* ordered AgAl₀.₅Ga₀.₅S₂ (I4̄): DD-RSH-CAM theoretical direct band gap 3.316 eV
* stannite Cu2CdSiTe4 (I-42m): TASK theoretical direct band gap 1.195 eV
* ordered Zr₀.₅Ti₀.₅I₂ (Cm): HSE06+D3 theoretical direct band gap 0.507 eV
* CaCu2GeSe4 (I-42m), (100) surface, 6.1 Å film: r2SCAN theoretical direct band gap 1.218 eV
* NaO₂Cl (Cmcm): r2SCANh theoretical direct band gap 4.359 eV
* YZrTaO₆ (P4₂nm), at the lattice parameters of ScZrTaO₆: r2SCAN+rVV10 theoretical direct band gap 4.203 eV
* SrAl2SnO6 (P-3m1): SCAN theoretical direct band gap 1.970 eV
* BaSiN₂ (I4̄2d): HSE12 theoretical direct band gap 4.001 eV, directionally averaged hole effective mass (harmonic mean) 0.714 m0 [expt.: BaSiN2 (Cmce): optical gap 4.1 eV (roughly, at an unstated temperature)]
* zinc tin diphosphide (P4̄m2): LC-ωPBE theoretical direct band gap 5.863 eV [expt.: ZnSnP2 (chalcopyrite, I-42d): band gap 1.45 eV]
* titanium(IV) oxide(B) (C2/m), applied [001]–[010] shear of +2.25%: HSE06 theoretical direct band gap 4.581 eV [expt.: unstrained TiO2 (anatase, I41/amd): smallest direct gap 3.98 eV (experiment quoted from earlier work)]
* MgHg2STe2 (Cm), at 0.5 GPa: HSE06 theoretical direct band gap 0.871 eV
* Zr5SSe9 (P3m1), at 4.5 GPa: r2SCAN+rVV10 (remark: doubtful: the gap is so narrow that the bands may be crossed or inverted) theoretical direct band gap 0.860 eV
* C₁₂H₂₄N₂S₂ (P1̄), pressurized to 3 GPa: rVV10 theoretical direct band gap 1.834 eV
* r-BS (R-3m): HSE06 theoretical direct band gap 4.290 eV
* magnesium aluminium oxide spinel (Fd3̄m): HSE06 theoretical direct band gap 7.198 eV
* ordered In₀.₄Ga₀.₆As (Imm2), ε_biax = +2% in the (001) plane: evGW0@r2SCAN theoretical direct band gap 0.622 eV [expt.: In0.4Ga0.6As (alloy, F-43m): band gap 0.9 eV (polycrystal, direct, n-type, extrapolated to 0 K, optical absorption)]